LAK predicts that 2H-YCuO2 (-1.2% (10-10) biaxial strain) has an electron effective mass of 0.75 m_e.
r²SCAN gives Zr2ZnSb3 (P-4m2) a states at Fermi level with spin-orbit coupling of 0.48 per eV per atom.
r²SCAN gives PdRh2S4 (Fd-3m) a states at the Fermi level of 0.63 per eV per atom.
HSE gives Ir3AgCu4 (Cm) a density of states within about 0.2 eV of the Fermi level of 0.734 states/eV per atom.
r²SCAN predicts that BaPd4Sb4 (Cmc21) (no spin) has a formation energy of -0.55 eV/atom.
GGA-PBEsol predicts that BeZn3S4 (I-42m) has a formation energy of -0.89 eV/atom.
optB86b-vdW gives columbite-type NiNb2O6 a volume of 11.1 Å³/atom. In the lab, NiNb2O6 (Pbcn) shows a volume of 11.16 Å³/atom (diffraction).
B3LYP predicts that GdAs (Fm-3m) has a lattice constant a of 5.965 Å. In experiments on it, a = 5.854 Å.
r²SCAN gives YIn5O2 (P-3m1) a bulk modulus of 47 GPa.
HSE06 + spin-orbit coupling gives Cd2OS (Cmc2_1) a undoped Seebeck coefficient (600 K) of -506 μV/K and a undoped Seebeck coefficient (900 K) of -323 μV/K.
r2SCAN+rVV10 predicts that K2PdBr4F2 (C2/m) has a distance to the next valence band of 0.43 eV.
r²SCAN gives L21 Zr2TiAl a mean Bader basin volume (Zr) of 19.5 Å³, a mean Bader basin volume (Ti) of 17.2 Å³ and a mean Bader basin volume (Al) of 24.3 Å³.
r2SCAN+rVV10 predicts that AsF5 (P6_3/mmc) (remark: without LO-TO splitting) has a highest zone-center phonon of 796 cm-1.
HSE gives LaIr2Zn2 (I4/mmm) (remark: doubtful: it includes the strain energy of another functional's geometry) a formation energy of -0.45 eV/atom.
r²SCAN predicts that α-PbO2-type GeO2 has a formation energy of -1.78 eV/atom. When GeO2 (phase not stated) is measured, the formation enthalpy is -551 kJ/mol, or -1.9 eV/atom (298 K).
r²SCAN gives BaSr3Pd (Pm-3m) a permittivity at 633 nm (ε1) of -4.2 and a permittivity at 633 nm (ε2) of 10.